Calculated properties

At the r2SCAN level, Mn2TiC (P4/nmm) shows a DOS at E_F of 0.40 per eV per atom.
According to r2SCAN, BaLi2P2O7 (C2/c) has a calculated minimum direct band gap of 6.45 eV.
According to HSE06 + spin-orbit coupling, stannite-type CZGeSe has a largest principal hole effective mass of 0.73 mₑ, a m*_DOS,h of 0.54 mₑ and a hole effective density of states (Nv) at room temperature of 9.8e+18 cm⁻³.
According to r2SCAN, Sc2ZrCu4Ge4 (Immm) has a DOS at E_F of 0.27 per eV per atom.
According to r2SCAN+rVV10, Cr2Ba3S6 (R-3c) (remark: not the ground state) has a maximum site-projected spin moment of 2.989 μB.
At the r2SCAN+rVV10 level, YS2Cl2 (P-1) shows an average Bader volume per Y atom of 13.8 Å3, an average Bader volume per S atom of 27.8 Å3 and an average Bader volume per Cl atom of 32.5 Å3.
At the r2SCAN level, Ni10ScSr (Pmmm) shows a stiffness matrix element C44 of 59.8 GPa, a stiffness matrix element C55 of 63.9 GPa and a stiffness matrix element C66 of 75.0 GPa.
According to PBEsol, a neutral ruthenium-site vacancy (V_Ru) in IrRuBaGe2 (I-4m2) (supercell size: 25 atoms) has a D(E) averaged from about 0.4 eV below to about 0.4 eV above E_F of 0.431 states/eV per atom.
At the r2SCAN+U level, FeCa2SbO6 (P21/c) shows a net spin moment of 0.00 Bohr magnetons per atom.
According to r2SCAN+rVV10, C4H10N2O2 (Pnma) has a m_h* (∥ b) of 2.1 mₑ and an effective mass of holes in the c direction of 4.2 mₑ.
At the r2SCAN shifted to the HSE06 gap level, CaTeO3 (calcium tellurite) (Pnma) shows a direct absorption edge (α = 1 μm⁻¹) of 4.85 eV, a calculated absorption onset energy minus bandgap of 0.15 eV, a direct absorption edge (α = 10 μm⁻¹) of 5.19 eV, a direct absorption coefficient at 589 nm of 0.00 per μm and an ideal solar cell efficiency for a 0.5 μm thick absorber with direct absorption only of 0.0 %.
At the r2SCAN + spin-orbit coupling level, Cu2Pt3Pd (P-3m1) shows an orbital moment per Cu atom (M ∥ c) of 0.000 μB and a Cu orbital moment for magnetization along the a axis of -0.003 μB.
At the r2SCAN+rVV10 level, ordered SrTe0.5Se0.5 (R-3m) shows a volume per atom of 33.6 Å^3/atom.
According to r2SCAN+rVV10, SnCeAsN (R-3m) has an electron effective mass for density of states calculations of 17 mₑ, a conduction band effective density of states N_c at room temperature of 1.8e+21 cm⁻³, a spacing of the two lowest CBs of 0.07 eV, an effective mass (holes) of 1.5 mₑ, a m*_DOS,h of 1.8 mₑ and a hole effective density of states (Nv) at room temperature of 6.2e+19 cm⁻³.
At the r2SCAN with HSE06 band edges level, substitutional chromium on the vanadium site (Cr_V) in TlVO9S2 (P212121) shows an unpaired electron count at charge 0 of 1.
According to r2SCAN with HSE06 band edges, W vacancy in YWN3 (C2/c) (remark: further charges may be stable) has a (−1/−2) charge transition level above the VBM of 2.83 eV, a (−1/−2) charge transition level below the CBM of 0.54 eV, a (−2/−3) charge transition level above the VBM of 3.34 eV and a (−2/−3) charge transition level below the CBM of 0.04 eV.
According to r2SCAN+rVV10, SnCeNa2I8 (P2/m) has a transport spin polarisation of -21 %.
At the r2SCAN+rVV10 level, VCs2SeS2 (C2/m) shows an electron effective mass at 17° from c* of 2.0 mₑ, an electron effective mass m_e* at 17° from a of 4.5 mₑ and a m_e* along b of 12 mₑ.
According to r2SCAN, Sn2Ti6N (P-3m1) has a V_zz at the N nucleus of -0.30 ×10²¹ V/m², a N quadrupolar asymmetry parameter η_Q of 0.00, an unsigned quadrupole coupling constant (QCC) of N of 0.147 MHz and a highest N NQR frequency of 0.111 MHz.
Experiment gives unstrained SnIr (P63/mmc) a volume of 19.05 Å³/atom (diffraction). According to PBEsol, NiAs-type SnIr (P63/mmc) (under biaxial strain of +1% in the (11-20) plane) has a volume per atom of 19.3 Å^3/atom.
According to HSE06, La2OC2N4 (C2/c) has a high-frequency relative permittivity of 4.12, a refractive index (RI) of 2.03, a birefringence of 0.275, a sub-gap reflectivity R of 0.115 and an electronic contribution to the polarizability of 15.2 Å³ per formula unit.
According to PBEsol, CoRhRu (I4mm) has a longitudinal sound speed in the polycrystalline material of 6.577 km s⁻¹, a S-wave velocity of the polycrystalline material of 3.803 km s⁻¹ and a Debye temperature derived from elastic moduli of 543.2 K.
According to HSE06, MoTaO4 (Pbcn) has a volume per atom of 11.2 Å^3/atom.
According to HSE06 + spin-orbit coupling, electron carriers in tetragonal hafnium(II) hydride has a maximum PF/τ at room temperature of 0.92 ×10¹⁰ W/(m K² s), a maximum PF/τ at 600 K of 4.9 ×10¹⁰ W/(m K² s) and a maximum PF/τ at 900 K of 13 ×10¹⁰ W/(m K² s).